Benchmark for PbFe12O19 (P63/mmc)

Lattice constant a
- calculated, PBE+U: 5.962 Å
- calculated, r²SCAN+D4: 5.878 Å
- calculated, DFT-PBE: 5.864 Å
- calculated, DFT (r2SCAN): 5.863 Å
- calculated, DFT-PBEsol: 5.581 Å
- calculated, r²SCANh: 5.869 Å
- calculated, DFT (LDA): 5.472 Å
- calculated, PBE0: 5.883 Å
- calculated, revPBE: 5.92 Å
- calculated, hybrid DFT (HSE06): 5.884 Å
- calculated, HSEsol: 5.836 Å
- calculated, B3LYP: 5.926 Å
- calculated, r²SCAN+U: 5.906 Å
- calculated, r²SCAN+rVV10: 5.85 Å
- experiment: 5.877 Å (magnetoplumbite (M-type), 298 K)

Lattice constant c
- calculated, DFT-PBEsol: 21.91 Å
- calculated, MS2: 21.41 Å
- calculated, r²SCAN0: 22.92 Å
- calculated, hybrid DFT (HSE06): 23.05 Å
- calculated, B3LYP: 23.3 Å
- calculated, DFT-PBE: 23.11 Å
- calculated, DFT (r2SCAN): 22.98 Å
- calculated, r²SCAN+U: 23.06 Å
- calculated, LAK: 23.27 Å
- calculated, PBE+U: 23.33 Å
- calculated, PBE0: 23.04 Å
- calculated, DFT (LDA): 21.88 Å
- calculated, HSEsol: 22.81 Å
- calculated, r²SCANh: 22.97 Å
- experiment: 23.09 Å (magnetoplumbite, 298 K)
- experiment: 23 Å (magnetoplumbite)

Net moment
- calculated, DFT-PBEsol: 0.562 μB/atom
- calculated, PBE+U: 0.625 μB/atom
- calculated, B3LYP: 0.625 μB/atom
- calculated, BLYP: 0.624 μB/atom
- calculated, RPBE: 0.625 μB/atom
- calculated, r²SCAN+rVV10: 0.625 μB/atom
- calculated, DFT (r2SCAN): 0.625 μB/atom
- calculated, DFT (LDA): 0.05 μB/atom
- calculated, r²SCAN+D4: 0.625 μB/atom
- calculated, r²SCAN0: 0.625 μB/atom
- calculated, LAK: 0.625 μB/atom
- calculated, hybrid DFT (HSE06): 0.625 μB/atom
- calculated, PBE0: 0.625 μB/atom
- calculated, DFT-PBE: 0.624 μB/atom
- experiment: 0.613 μB (saturation moment per atom, hexaferrite)
- experiment: 0.625 μB (saturation moment per atom, magnetoplumbite)
- experiment: 0.581 μB (saturation moment per atom, M-type hexagonal ferrite (magnetoplumbite), 0 K)

Volume
- calculated, DFT (r2SCAN): 10.69 Å³/atom
- calculated, DFT (LDA): 8.87 Å³/atom
- calculated, MS2: 9.18 Å³/atom
- calculated, r²SCANh: 10.71 Å³/atom
- calculated, B3LYP: 11.07 Å³/atom
- calculated, DFT-PBE: 10.75 Å³/atom
- calculated, RPBE: 11.2 Å³/atom
- calculated, DFT-PBEsol: 9.23 Å³/atom
- calculated, hybrid DFT (HSE06): 10.8 Å³/atom
- calculated, LAK: 11.06 Å³/atom
- calculated, revPBE: 11.09 Å³/atom
- calculated, BLYP: 11.15 Å³/atom
- calculated, r²SCAN+D4: 10.71 Å³/atom
- calculated, PBE0: 10.79 Å³/atom
- experiment: 10.44 Å³/atom (diffraction)

Band gap
- calculated, r²SCAN, corrected for spin-orbit coupling: 0.92 eV
- calculated, DFT-PBEsol: 0.00 eV
- calculated, PBE0: 3.58 eV
- calculated, TASK, on the r²SCAN+U structure: 1.73 eV
- calculated, DFT (r2SCAN): 0.92 eV
- calculated, PBEsol-1/2, on the r²SCAN+U structure: 0.94 eV
- calculated, r²SCANh, on the r²SCAN+U structure: 2.30 eV
- calculated, RPBE: 0.19 eV
- calculated, PBE+U: 1.36 eV
- calculated, hybrid DFT (HSE06): 2.82 eV
- calculated, DFT (LDA): 0.00 eV
- calculated, LC-ωPBE, on the r²SCAN+U structure: 8.05 eV
- calculated, DFT-PBE: 0.00 eV
- calculated, PBEsol with its own U and V, on the r²SCAN+U structure: 2.45 eV
- experiment: 2.3 eV